DFT results

Within PBEsol with spin–orbit coupling, LaCuSb2 [P4/nmm] is found to have an electron–phonon coupling constant λ of 0.37, a Σλ_ν/λ for the three lowest phonon branches (ν = 1–3) of 32 %, a superconducting Tc of 0.00 K, an anisotropic superconducting transition temperature of 0.17 K, a phonon-enhanced Sommerfeld coefficient of 4.0 mJ/(K² mol of formula units) and a total density of states at EF (spin up + spin down) of 0.31 per eV per atom. Measurements on LaCuSb2 (P4/nmm) find a superconducting temperature of 1 K (by resistivity, magnetisation and heat capacity, on a single crystal) and a Sommerfeld coefficient of 4.64 mJ/(mol K²) (by relaxation calorimetry, on a single crystal).
CaCu3O4 [Cmmm] (-0.5% uniaxial strain along [010]) was studied in PBEsol+DMFT, where its electronic specific heat coefficient Cel/T equals 25.104 mJ/(mol K²).
Within PBEsol+DMFT, Ti3Ni3GeSi2 [P-62m] is found to have an electronic specific heat coefficient Cel/T of 15.534 mJ/(mol K²).
Within r2SCAN, Mn2Rh3Ga [Cmmm] is found to have an E_hull of 6 meV/atom, a cohesive energy Ec of 4.86 eV atom⁻¹, a DOS at the Fermi level of 0.37 per eV per atom, a bare Sommerfeld coefficient of 5.22 mJ/(mol K²) and a mass per unit volume of 9.78 g/cc.
scheelite-type CaSeO4 was studied in r2SCAN+rVV10, quasi-harmonic to first order, at constant pressure, with the electrons' part, if any, where its r2SCAN-calculated heat capacity Cp at room temperature equals 111.0 J/(mol K).
Within r2SCAN, Ag3Sn with Au on 4 of 18 Ag sites and Sb on 1 of 6 Sn sites is found to have a volume change vs. the unreacted elements of -5.58 %, a formation energy of -0.0288 eV/atom and a reaction energy for formation from competing phases of 0.040 eV/atom.
Pd3BiP [Pnma] was studied in r2SCAN, where its E_hull equals 63 meV/atom, its cohesive energy Ec equals 3.95 eV atom⁻¹, its DOS at the Fermi level equals 0.45 per eV per atom, its bare Sommerfeld coefficient equals 5.35 mJ/(mol K²), its mass per unit volume equals 10.6 g/cc and its ΔHf (incl. SOC) equals -0.333 eV atom⁻¹.
AlNbO4 [I41md] was studied in r2SCAN, where its Cv(50 K) equals 9.0 J/(mol K), its Cv(100 K) equals 32.4 J/(mol K), its Cv(200 K) equals 79.2 J/(mol K), its Cv(298 K) equals 106.2 J/(mol K), its Cv(600 K) equals 135.6 J/(mol K) and its Cv(1000 K) equals 144.6 J/(mol K). Experimentally, AlNbO4 (C2/m) has a heat capacity of 98.88 J/(mol K) (polycrystal, 273 K, DSC).
Within r2SCAN+rVV10, Au3SnSb [P21/m] is found to have an E_hull of 83 meV/atom, a cohesive energy Ec of 3.53 eV atom⁻¹, a DOS at the Fermi level of 0.28 per eV per atom, a bare Sommerfeld coefficient of 3.35 mJ/(mol K²), a mass per unit volume of 11.56 g/cc and a ΔHf (incl. SOC) of 0.016 eV atom⁻¹.
Within r2SCAN, harmonic, NdPaO4 [I41/amd] is found to have a ratio of upper to lower edge energy of the lowest-energy phonon gap with the r2SCAN meta-GGA (taken as 1 if gapless) of 1.02, a r2SCAN zero-point vibrational energy of 58.7 meV/atom and an entropy of lattice vibrations at 298 K at the r2SCAN level of 128.4 J/(mol K).
Within r2SCAN+rVV10, amorphous SiO2–BaO (90 mol% SiO2, 10 mol% BaO) (remark: a learned potential made the glass) is found to have a vibrational entropy (300 K) of 1.88 k_B per atom and a zero-point energy of 100 meV/atom.
Within r2SCAN, MgAg6Ga8 [R-3] is found to have an E_hull of 61 meV/atom, a cohesive energy Ec of 2.75 eV atom⁻¹, a DOS at the Fermi level of 0.29 per eV per atom, a bare Sommerfeld coefficient of 10.2 mJ/(mol K²) and a mass per unit volume of 7.56 g/cc.